r2SCAN+rVV10 run on C19H30I2N5Rh [P1] finished: closest H–C contact distance = 1.08 angstrom, closest N–C contact distance = 1.15 angstrom, closest Rh–C contact distance = 1.97 angstrom, closest Rh–I contact distance = 2.80 angstrom
DFT (r2SCAN) run on AlDy [Pm-3m] finished: cell volume per atom = 23.0 A^3/atom
r2SCAN+rVV10 run on La(111) deposited on Ti-terminated aluminium diboride-structured TiB2(0001) finished: ideal work of separation (W_sep) = 2.94 J m⁻², interfacial work of adhesion (bounded above by 2γ of the metal) = 1.70 J m⁻², θc = 0 deg, film–substrate separation = 2.79 angstrom
r2SCAN+U run on Ba4SrMn2O9 [P321] finished: dE_g/dP = 18.8 meV/GPa, calculated bandgap volume deformation potential αV = -1.75 eV, calculated rate of change of the minimum vertical gap with the natural logarithm of volume = -1.75 eV, logarithmic derivative of the magnetic moment with respect to volume = 0.29, B = 92.9 GPa
HSEsol run on CsErSe3Zn [Cmcm] finished: formation energy per atom = -1.62 eV atom⁻¹
DFT (r2SCAN) run on Cs2KRhF6 [Fm-3m] finished: high-frequency relative permittivity = 2.42, ε_ionic = 3.80, refractive index = 1.55, birefringence = 0.000, below-bandgap Fresnel reflectance = 0.047, electronic part of the polarisability (αel) = 14.3 Å³ per formula unit
DFT (r2SCAN) run on L12 Fe3Ge, (111) face finished: WF = 4.65 eV
DFT (r2SCAN) run on gallium nitride [P4_2/mnm] finished: average Bader volume of Ga = 9.6 Å³, average Bader volume of N = 14.2 Å³
DFT-PBEsol run on HfTi2O [Cmmm] finished: lattice parameter a = 4.559 angstrom, b = 8.292 angstrom, cell length c = 2.989 angstrom, ρ = 8.530 g/cm3, ⟨dNN⟩ = 2.122 angstrom
DFT (r2SCAN) run on CoCrV6 [Cmmm] finished: elastic constant C44 = 110 GPa, elastic constant C55 = 49.4 GPa, elastic constant C66 = 26.6 GPa
r2SCAN+U run on GeNiO6Sb [P-31c] finished: energy above the ground-state hull = 171 meV atom⁻¹, ρ = 6.10 g/cm3, formation energy per atom including spin-orbit coupling = -1.421 eV atom⁻¹
r2SCAN+rVV10 run on FIK2 [P4/nmm] finished: formation energy per atom = -2.33 eV atom⁻¹
DFT (r2SCAN) run on NSc2Y [R-3m] finished: unscreened Drude plasma frequency ħω_p = 2.26 eV, lowest of the three principal unscreened plasma energies = 1.42 eV, −ε′/ε″ (633 nm) = 0.32, solar absorptivity of the opaque material = 49 %, VLT (10 nm film) = 46 %, interband ε2 averaged over 800–2500 nm = 30
hybrid DFT (HSE06) run on O7Sc3Ta [C222_1] (remark: doubtful) finished: hole conductivity effective mass (directional harmonic mean) = 1.848 m_e
DFT (r2SCAN) run on Ba2O4Ta [P4/mmm] finished: minimum ħω_p over polarizations = 0.78 eV, intermediate principal plasma energy normalized to the largest = 1, solar absorption efficiency of a flat surface = 54 %, visible light transmittance of a film 10 nm thick = 96 %, −ε′/ε″ (633 nm) = 0.06, power reflection coefficient at 633 nm = 22 %
PBEsol+DMFT run on HfTiAg3 [P4mm] finished: largest long-lived d-shell local moment in the paramagnetic state = 0.558 Bohr magnetons, largest instantaneous d-shell magnetic moment = 1.763 Bohr magnetons, QP mass enhancement = 1.357
DFT (r2SCAN) run on Ba2CaLa [P4mm] finished: real dielectric function ε1(633 nm) = -5.4, imaginary part of the dielectric function at 633 nm = 11
hybrid DFT (HSE06) run on ordered Hf0.25Ti0.75C [Pm-3m] finished: density of states within about 0.2 eV of the Fermi energy = 0.066 states/eV per atom
LAK run on Cr2O3 [R-3c], on the r2SCAN+U structure finished: calculated Eg^dir = 3.04 eV [observed: Cr2O3 (corundum, R-3c): smallest direct gap 3.2 eV (film, 300 K, UV-Vis-IR absorption)]
r2SCAN+SOC run on CaIn6Pd6 [C2/m], V_Pd^× (site 1 of 2), 26-atom cell finished: density of states within about 0.4 eV of the Fermi energy = 0.444 states/eV per atom
DFT (r2SCAN) run on Rh4GaGe3 [R3] finished: G = 59.0 GPa, E = 156 GPa, Poisson ratio (ν) = 0.32, ρ = 10.2 g/cm3, B = 145 GPa, A^U = 0.33
MACE-MPA-0 (machine-learned potential) run on LaHfNbO6 [P312] finished: cell volume per atom = 14.6 A^3/atom
DFT-PBEsol run on Br4Li2Mg [Cmmm] finished: lowest q = 0 optical phonon frequency ν_opt (minus sign if imaginary) = 69.84 cm⁻¹
DFT (r2SCAN) run on Mg4Au2Ga5 [P2/m] finished: free-carrier plasma frequency = 6.27 eV, √⟨v_F²⟩ = 9.50 ×10⁵ m/s, λ × ρ0 = 12.8 ×10⁻¹⁶ Ω m², lowest free-carrier plasma energy = 5.38 eV, largest intraband plasma frequency = 7.38 eV, figure of merit ρλ along the optimal transport axis = 9.89 ×10⁻¹⁶ Ω m²